Computed values

Compound; Space group; Case; measured; Method; Result
YSi(111) on top of ZnF2(110); -; -; -; r²SCAN+rVV10; "minimum interfacial distance 2.25 angstrom; interface dipole -0.843 eV"
intermetallic Mg7In; No. 187; -; -; r²SCAN; "second-order elastic constant C11 73.3 GPa; second-order elastic constant C12 30.0 GPa; second-order elastic constant C13 23.5 GPa; second-order elastic constant C33 77.4 GPa; second-order elastic constant C44 18.2 GPa"
BaWO4(001) covered by Au(111); -; -; -; r²SCAN+rVV10; interface spacing 2.65 angstrom
Al2VF9; P-3m1; -; -; r²SCAN+U; μ0M 0.15 T
Ba2Zn2P2O; No. 12; -; -; r²SCAN; "high-frequency dielectric constant ε∞ 7.70; ionic permittivity 13.9; n 2.77; birefringence magnitude 0.282; below-gap reflectance 0.221; electronic polarisability 24.8 Å³ per formula unit"
Ta2ZnGa5; P-4m2; -; -; r²SCAN; B0 144 GPa
YCr4Al8; I4/mmm; (110) surface, ending in half a plane of Cr over 2 Al; -; r²SCAN; azimuthally averaged tensile surface stress 1.3 N/m
Ag2O3; Fdd2; -1.5% uniaxial strain along [001]; unstrained Ag2O3 (Fdd2): volume = 12.36 Å³/atom (diffraction); SevenNet-l3i5+D3(BJ) (machine-learned potential); mean atomic volume 12.7 Å3/atom